Simulation summary

Formula  Symmetry  Case  Functional  Remark  Result  lab value
Ga₄Cu₉Sr  I4/mcm  -  DFT (r2SCAN)  -  imaginary part of the dielectric constant due to interband transitions at 0.5 eV 142; imaginary part of the dielectric constant due to interband transitions at 0.75 eV 66; imaginary part of the dielectric constant due to interband transitions at 1 eV 39; imaginary part of the dielectric constant due to interband transitions at 1.25 eV 22; imaginary part of the dielectric constant due to interband transitions at 1.5 eV 12; imaginary part of the dielectric constant due to interband transitions at 2 eV 14  -
SnNiP  P2₁/c  -  DFT (r2SCAN)  -  absorption cross section per particle volume (C_abs/V) for a small sphere immersed in water, 400 to 700 nm 8.9 μm²/μm³; absorption cross section per particle volume (C_abs/V) for a small sphere immersed in water, 700 to 1350 nm 2.6 μm²/μm³  -
OsPaFeO₆  C2/c  -  r²SCAN+U  -  effective density of states in the valence band at room temperature 4.6e+20 cm⁻³; energy separation to the next valence band of the same spin 0.00 eV; energy separation between the spin-up and spin-down valence-band maxima 1.19 eV  -
LaMg2ZnP3  P63/mmc  -  r²SCAN shifted to the HSE06 gap  -  calculated absorption onset energy minus bandgap 0.93 eV; E_onset (direct absorption, α = 10/μm) 2.16 eV; α_direct at λ = 589 nm 5.9 per μm; maximum theoretical PV efficiency for a 0.5-micrometer-thick absorber (direct absorption only) 9.9 %  -
Zn₃Au₂La₃  Cmcm  -  DFT (r2SCAN)  -  imaginary part of the dielectric constant due to interband transitions at 0.5 eV 107; imaginary part of the dielectric constant due to interband transitions at 0.75 eV 70; imaginary part of the dielectric constant due to interband transitions at 1 eV 48; imaginary part of the dielectric constant due to interband transitions at 1.25 eV 30; imaginary part of the dielectric constant due to interband transitions at 1.5 eV 21; imaginary part of the dielectric constant due to interband transitions at 2 eV 12  -
COS  R3m  under an applied pressure of 1.5 GPa  rVV10  without LO-TO splitting  highest Γ-point phonon frequency 1959 1/cm  COS (R3m): highest zone-centre phonon 2004 cm⁻¹ (film, 65 K, infrared transmission at normal incidence)
CdLi₂GeS₂Te₂  Fmm2  -  DFT-PBEsol  -  lowest ω_opt(Γ) (< 0 if imaginary) 41.83 1/cm  -
SrLaY2Se4  P2/m  -  r²SCAN+rVV10  -  ε1 at 633 nm -1.9; imaginary relative permittivity (2nk) at 633 nm 2.5  -